Simulation summary

Crystal	Symmetry	measured	Functional	Cell volume per atom [Å³ per atom]
triclinic C4H12O10Sr	P-1	volume = 9.45 Å³/atom (298 K, diffraction)	r2SCAN+rVV10	9.0
hexagonal CoGeN2	P63/mmc	-	PBEsol	10.0
tetragonal Al3In3SiS8	P4222	-	r2SCAN+rVV10	23.5
Ca2CuRuO6	P21/c	-	r2SCAN+U	11.1
orthorhombic ordered MgSe0.75S0.25	Pmn21	-	r2SCAN+rVV10	25.1
monoclinic GaCoGeO5	Cc	-	r2SCAN+U	9.3
monoclinic AlIn2PN4	Pm	-	r2SCAN	13.9
YAl4N5	Cmc21	-	r2SCAN	11.6
monoclinic Au2FeF8	P21/c	-	r2SCAN+U	14.3
cubic GaCo4CuSe8	F-43m	-	r2SCAN	18.3
tetragonal PbRh4Y4Si3	I4mm	-	PET-OMat-S (machine-learned potential)	20.1
cubic cobalt aluminide	P213	-	LDA	11.4